In the gas phase, iodine has a first ionization energy of 10.45 eV as a free atom. The first ionization energy of xenon is 12.13 eV. Tables give the first ionization energy of cesium as 3.89 eV. The element barium has a first ionization energy of 5.21 eV. In the gas phase, lanthanum has a first ionization energy of 5.58 eV as a free atom. What is the first ionization energy of cerium? It is 5.54 eV. The element praseodymium has a first ionization energy of 5.47 eV. The first ionization energy of neodymium is 5.53 eV. The element promethium has a first ionization energy of 5.58 eV. For samarium, the first ionization energy is 5.64 eV.